α-molybdenum(IV) telluride (MoTe2) by r2SCAN+rVV10 => constant-volume heat capacity at 50 K 23.7 J/(mol K), constant-volume heat capacity at 100 K 48.9 J/(mol K), constant-volume heat capacity at 200 K 66.3 J/(mol K), constant-volume heat capacity at 298 K 70.8 J/(mol K), constant-volume heat capacity at 600 K 73.8 J/(mol K), constant-volume heat capacity at 1000 K 74.4 J/(mol K)
Ce2Rb5F12 in C2/m by r2SCAN+U => energy above the convex hull 25 meV per atom, DOS at EF 0.57 per eV per atom, γ_band 25.5 mJ/(mol K²), ρ 4.04 g/cm^3
iron monoarsenide (FeAs), (001) film, ~9 Å thick by PBEsol+DMFT (remark: not the ground state) => electronic heat capacity coefficient 24.80 mJ/(mol K²)
Mg2Cs3Cl7 in I4/mmm by r2SCAN+rVV10 => vibrational entropy S_vib at T = 50 K 71 J/(mol K), vibrational entropy S_vib at T = 100 K 186 J/(mol K), vibrational entropy S_vib at T = 200 K 356 J/(mol K), vibrational entropy S_vib at T = 298 K 468 J/(mol K), vibrational entropy S_vib at T = 600 K 672 J/(mol K), vibrational entropy S_vib at T = 1000 K 824 J/(mol K)
a-(Al2O3)0.709(La2O3)0.109(SrO)0.182 by r2SCAN+rVV10 (remark: a learned potential made the glass) => vibrational contribution to the entropy at 300 K 1.96 k_B per atom, zero point energy EZP 82.5 meV per atom
AgIn in which gold replaces 2 of 10 silver atoms by r2SCAN (remark: it fails the test of stability) => relative formation volume ΔVf/V_elements -2.89 %, heat of formation -0.0499 eV/atom, decomposition energy (compound minus competing phases) 0.080 eV/atom
ScCu4Zn8 in I4/mmm by r2SCAN => energy above the convex hull 0.0 meV per atom, E_coh per atom 2.61 eV/atom, DOS at EF 0.40 per eV per atom, γ_band 12.3 mJ/(mol K²), ρ 7.61 g/cm^3
rhombohedral lanthanum nickel manganese oxide (La2NiMnO6) by r2SCAN+U => constant-volume heat capacity at 50 K 33 J/(mol K), constant-volume heat capacity at 100 K 86 J/(mol K), constant-volume heat capacity at 200 K 161 J/(mol K), constant-volume heat capacity at 298 K 199 J/(mol K), constant-volume heat capacity at 600 K 234 J/(mol K), constant-volume heat capacity at 1000 K 244 J/(mol K)
MnCu2PbCl8 in P-1 by r2SCAN+U+rVV10 => energy above the convex hull 105 meV per atom, DOS at EF 0.31 per eV per atom, γ_band 8.8 mJ/(mol K²), ρ 3.89 g/cm^3, DFT+SOC formation energy -0.990 eV/atom
Co4MgGe6 in I-42m by PBEsol+DMFT => electronic heat capacity coefficient 10.56 mJ/(mol K²)
RuNiCr2 in P4/mmm by r2SCAN => energy above the convex hull 90 meV per atom, E_coh per atom 4.39 eV/atom, DOS at EF 1.08 per eV per atom, γ_band 10.16 mJ/(mol K²), ρ 8.85 g/cm^3
Ni3Al2 in P63/mmc by r2SCAN => energy above the convex hull 91 meV per atom, E_coh per atom 4.72 eV/atom, DOS at EF 0.23 per eV per atom, γ_band 2.70 mJ/(mol K²), ρ 6.07 g/cm^3
Mg3TiRh4 in P4/mmm by PBEsol+DMFT => electronic heat capacity coefficient 7.960 mJ/(mol K²)
In7Ni4La3 in C2/m by r2SCAN => energy above the convex hull 43 meV per atom, E_coh per atom 3.83 eV/atom, DOS at EF 0.57 per eV per atom, γ_band 18.6 mJ/(mol K²), ρ 7.96 g/cm^3
Ni6CoMo2 in C2/m by r2SCAN => energy above the convex hull 97 meV per atom, E_coh per atom 4.83 eV/atom, DOS at EF 0.99 per eV per atom, γ_band 20.97 mJ/(mol K²), ρ 9.65 g/cm^3
PtNi3Si4 in P21/m by r2SCAN+DMFT at 600 K with a fixed double counting => spectral weight on magnetic ions normalised to the total at the poorer edge of the DMFT energy gap, assigned 0 if there is no gap or a broad band sets it 0.00 %, electronic heat capacity coefficient by DMFT 4.96 mJ/(mol K²)
Zn2AgSc2 in P4/mbm by r2SCAN => energy above the convex hull 68 meV per atom, E_coh per atom 3.08 eV/atom, DOS at EF 0.78 per eV per atom, γ_band 9.15 mJ/(mol K²), ρ 5.90 g/cm^3
Ce3NaK4Se8 in R-3m by r2SCAN+rVV10 => energy above the convex hull 16 meV per atom, E_coh per atom 4.26 eV/atom, DOS at EF 0.92 per eV per atom, γ_band 34.9 mJ/(mol K²), ρ 4.27 g/cm^3
Fe4CuSr10O20 in I4/m by r2SCAN+U => energy above the convex hull 3 meV per atom, DOS at EF 0.06 per eV per atom, γ_band 5.2 mJ/(mol K²), ρ 5.36 g/cm^3
Sn2Ag2La in P4/nmm by r2SCAN => energy above the convex hull 26 meV per atom, E_coh per atom 3.69 eV/atom, DOS at EF 0.44 per eV per atom, γ_band 5.20 mJ/(mol K²), ρ 7.98 g/cm^3, DFT+SOC formation energy -0.450 eV/atom
Au2PdSc3 in P4/mmm by r2SCAN => energy above the convex hull 6 meV per atom, E_coh per atom 4.71 eV/atom, DOS at EF 0.60 per eV per atom, γ_band 8.46 mJ/(mol K²), ρ 9.31 g/cm^3, DFT+SOC formation energy -0.895 eV/atom
Al7Co2Fe2 in C2/m by PBEsol+DMFT => electronic heat capacity coefficient 36.84 mJ/(mol K²)
Pt6ZrSc5 in Immm by r2SCAN => energy above the convex hull 52 meV per atom, E_coh per atom 6.24 eV/atom, DOS at EF 0.67 per eV per atom, γ_band 19.1 mJ/(mol K²), ρ 11.46 g/cm^3, DFT+SOC formation energy -1.225 eV/atom
Zn2Au2CeLa2Si4 in Immm by r2SCAN => energy above the convex hull 1 meV per atom, E_coh per atom 4.42 eV/atom, DOS at EF 0.40 per eV per atom, γ_band 10.4 mJ/(mol K²), ρ 7.62 g/cm^3, DFT+SOC formation energy -0.779 eV/atom
Ni76P24 metallic glass by r2SCAN (remark: a learned potential made the glass) => vibrational contribution to the entropy at 300 K 3.40 k_B per atom, zero point energy EZP 41.1 meV per atom
PtGeSeS2 in C2/m by r2SCAN+rVV10 => vibrational entropy S_vib at T = 50 K 19.5 J/(mol K), vibrational entropy S_vib at T = 100 K 52.5 J/(mol K), vibrational entropy S_vib at T = 200 K 111.0 J/(mol K), vibrational entropy S_vib at T = 298 K 153.5 J/(mol K), vibrational entropy S_vib at T = 600 K 235.5 J/(mol K), vibrational entropy S_vib at T = 1000 K 298.5 J/(mol K)
BiCsSiS4 in P21/c by r2SCAN+rVV10 => constant-volume heat capacity at 50 K 60.2 J/(mol K), constant-volume heat capacity at 100 K 102.2 J/(mol K), constant-volume heat capacity at 200 K 140.7 J/(mol K), constant-volume heat capacity at 298 K 156.1 J/(mol K), constant-volume heat capacity at 600 K 169.4 J/(mol K), constant-volume heat capacity at 1000 K 172.9 J/(mol K)
AgPt2Ti2 in P4/mbm by r2SCAN => energy above the convex hull 63 meV per atom, E_coh per atom 5.46 eV/atom, DOS at EF 0.61 per eV per atom, γ_band 7.20 mJ/(mol K²), ρ 11.97 g/cm^3, DFT+SOC formation energy -0.737 eV/atom
Pt3Co in Pm-3m by r2SCAN => vibrational entropy S_vib at T = 50 K 16.4 J/(mol K), vibrational entropy S_vib at T = 100 K 54.8 J/(mol K), vibrational entropy S_vib at T = 200 K 112.4 J/(mol K), vibrational entropy S_vib at T = 298 K 150.0 J/(mol K), vibrational entropy S_vib at T = 600 K 218.4 J/(mol K), vibrational entropy S_vib at T = 1000 K 268.8 J/(mol K)
BaRh2P2 in I4/mmm by r2SCAN => energy above the convex hull 0.0 meV per atom, E_coh per atom 5.04 eV/atom, DOS at EF 0.66 per eV per atom, γ_band 7.75 mJ/(mol K²), ρ 6.78 g/cm^3 [experiment: Sommerfeld coefficient 9.2 mJ/(mol K²) (from 0.5 to 1.0 K, by heat capacity, on single crystals)]
CdSiN2 in I-42d by PET-OMAD-S (machine-learned potential) => minimum optical phonon frequency ω_min at the Γ point (imaginary modes negative) 104.0 cm⁻¹, linear CTE α_avg (300 K) 3.611 ppm/K, Gruneisen gamma at 300 K 0.815, CP(T = 300 K) 67.76 J/(mol K), entropy (298.15 K) 69.44 J/(mol K)
pyrite-type GeN2 by r2SCAN => minimum optical phonon frequency ω_min at the Γ point (imaginary modes negative) 222.6 cm⁻¹, linear CTE α_avg (300 K) 4.602 ppm/K, Gruneisen gamma at 300 K 1.308, CP(T = 300 K) 44.85 J/(mol K), entropy (298.15 K) 32.01 J/(mol K)